a film of hexagonal AuSn(101̄1) on tetragonal Ga₂AsP(100) [zincblende (110)] was studied in r²SCAN+rVV10 with HSE06 band edges (remark: this method failed a lab check: a barrier's change between two metals on one substrate), where its n-type Schottky barrier equals 1.27 eV and its p-type Schottky barrier equals 0.49 eV.
Within r²SCAN, Sr₂RhSi (Amm2, no. 38) is found to have an unscreened Drude plasma frequency ħω_p of 3.48 eV, a lowest of the three principal unscreened plasma energies of 1.40 eV, an energy of the lowest plasmon mode of 6.53 eV, a LSPR quality factor −ε′/ε″ (λ = 633 nm) of 0.25 and a solar absorptance αs (opaque) of 48 %.
C₇H₃N₂NaO₆ (P3₁21, no. 152) was studied in r²SCAN+rVV10, where its Na-site Vzz equals -0.71 ×10²¹ V/m², its asymmetry parameter of the electric field gradient at Na equals 0.51, its Na NQCC (absolute value) equals 1.79 MHz, its highest Na NQR frequency equals 0.933 MHz, its N-site Vzz equals -2.49 ×10²¹ V/m² and its asymmetry parameter of the electric field gradient at N equals 0.07.
InAl₂BAs₄ (R3m, no. 160) was studied in MACE-MPA-0 (machine-learned potential), where its cell volume per atom equals 22.7 Å³/atom.
Rb3BaIO6 (R-3c) was studied in r²SCAN, where its cell volume per atom equals 20.0 Å³/atom.
a film of fcc Cu(100) on cubic Cu₃VS₄(100) was studied in r²SCAN+rVV10 with HSE06 band edges (remark: this method failed a lab check: a barrier's change between two metals on one substrate), where its n-type Schottky barrier equals 0.539 eV and its p-type Schottky barrier equals 1.46 eV.
Within HSE06, TiCrRu₅Ir (Amm2, no. 38) is found to have a lowest zone-center optical phonon frequency (negative if imaginary) of 99.35 cm^-1.
RbSrMgBr₅ (C2/c, no. 15) was studied in r²SCAN+SOC, where its VB spin splitting equals 0.00 meV, its k-linear spin-splitting coefficient of the valence band equals 0.00 eV Å, its CB spin splitting equals 0.00 meV and its CB spin-splitting coefficient α equals 0.00 eV Å.
Within r²SCAN, P-AuBr is found to have an E_hull (compound itself excluded from the hull) of -22 meV/atom.
Within r²SCAN, CaNiRhAs₂ (P4/nmm, no. 129) is found to have an unscreened Drude plasma frequency ħω_p of 3.80 eV, a lowest of the three principal unscreened plasma energies of 2.74 eV, an energy of the lowest plasmon mode of 17.92 eV, a LSPR quality factor −ε′/ε″ (λ = 633 nm) of 0.05, a solar absorptance αs (opaque) of 44 % and a visible light transmission (VLT) through a 10 nm film of 32 %.
Ti₅Ge₃ (P6₃/mcm, no. 193) was studied in r²SCAN, where its minimum Ti–Ge interatomic distance equals 2.58 angstrom and its Ti–Ti nearest-neighbor distance equals 2.60 angstrom.
Within MACE-MPA-0 (machine-learned potential), Ca₅Bi₂OSe (P4/mmm, no. 123) is found to have a cell volume per atom of 27.9 Å³/atom.
Within r²SCAN, Cu₄AgSn (F4̄3m, no. 216) is found to have a cell volume per atom of 14.2 Å³/atom.
Within r²SCAN+rVV10, P-62m TaN(10-10) on R3m InGaZnO4(11-20) (remark: this method failed a lab check: work of separation) is found to have an interfacial work of separation of 2.73 J m⁻².
Ba₂Ag₆AuZn (C2/m, no. 12) was studied in r²SCAN, where its ΔHf equals -0.20 eV per atom.
Experiment gives Cs2NaBiCl6 (Fm-3m) an optical gap of 3.42 eV (UV-vis absorption). Cs2NaBiCl6 (Fm-3m) (on the r2SCAN+rVV10 structure) was studied in r²SCAN0, where its calculated E_gap equals 5.68 eV.
Within r²SCAN with HSE06 band edges, pyrochlore Tm₂Ti₂O₇ is found to have a p-type pinning level above the valence band edge of 1.57 eV and an EC − EF at the n-type dopability limit of 0.80 eV.
Bi₂I₄O₁₃ (P2₁2₁2₁, no. 19) (on the r2SCAN structure) was studied in LC-ωPBE, where its calculated lowest direct bandgap equals 9.57 eV.
Within r²SCAN, La₂CuAu₃Ga₄ (P4̄m2, no. 115) is found to have an absorptive part of the interband relative permittivity at 3 eV of 8.0 and an absorptive part of the interband relative permittivity at 5 eV of 8.0.
In₄AlAsSb₄ (R3m, no. 160) was studied in PET-OMat-S (machine-learned potential), where its lowest zone-center optical phonon frequency (negative if imaginary) equals 23.49 cm^-1.
Within r²SCAN, Hf₂TiRu (P4/mmm, no. 123) is found to have a N(EF) including spin-orbit coupling of 0.92 per eV per atom and a cohesive energy including spin-orbit coupling of 6.09 eV per atom.
Ge₁₉Te₄₃S₃₈ glass (at.%) was studied in r²SCAN+rVV10 (remark: a learned potential made the glass; the alloy has partly unmixed; this method failed its lab check; its conductivities tend to be low), where its AF thermal conductivity at 300 K equals 0.146 W m⁻¹ K⁻¹ and its thermal diffusivity at 300 K equals 0.119 mm²/s.
BaCa₆O(AsO₄)₄ (R3̄m, no. 166) was studied in r²SCAN, where its me* (DOS) equals 0.49 m₀, its effective DOS Nc (T = 300 K) equals 8.6e+18 cm⁻³, its energy difference between the first and second conduction bands equals 1.47 eV, its hole effective mass equals 13 m₀, its effective hole mass for density of states calculations equals 25 m₀ and its effective density of states in the valence band at 300 K equals 3.1e+21 cm⁻³.
SrMnRhAs2 (F222) was studied in HSE06 (remark: doubtful: it relaxed to a cell whose proportions differ from the given one's by over 8%), where its calculated E_gap equals 0.00 eV.
LaCe₃O₄Br₄ (Amm2, no. 38) was studied in r²SCAN+rVV10, where its E(VB) − E(VB−1) in the spin channel of the valence-band maximum equals 0.00 eV and its magnitude of the VBM offset between spin channels equals 2.96 eV.
C₁₄H₁₀ClN₃Pt (C2/c, no. 15) was studied in r²SCAN+rVV10, where its cohesive energy including spin-orbit coupling equals 5.27 eV per atom.
Within MS0, Ag₈In₃ (C2/m, no. 12) is found to have a DOS within ~0.4 eV of EF of 0.268 states/eV per atom.
Within r²SCAN, Pt₅CdAs (P4/mmm, no. 123) is found to have a small-sphere absorption in water over the 400–700 nm range of 13 μm²/μm³ and a small-sphere absorption in water over the 700–1350 nm range of 3.3 μm²/μm³.
Y₃Ru₂Pd (P4/mmm, no. 123) was studied in r²SCAN, where its cell volume per atom equals 20.1 Å³/atom.
Within r²SCAN, cubic LaAlO₃(110) surface (Pm3̄m, no. 221) (remark: about 1.5 eV less on a face of like energy; the crystal distorts in a learned potential) is found to have an E_vac − E_CBM (semilocal DFT) of 2.67 eV and a surface ionization potential (semilocal DFT) of 6.71 eV.
Within r²SCAN, Heusler Cu₂TiIn is found to have a phonon cutoff energy of 31 meV.
Measurements on LiCdP (F-43m) find a band gap of 1.3 eV (half-Heusler). Nowotny–Juza LiCdP (on the r2SCAN structure) was studied in G₀W₀@HSE06, where its calculated lowest direct bandgap equals 1.58 eV.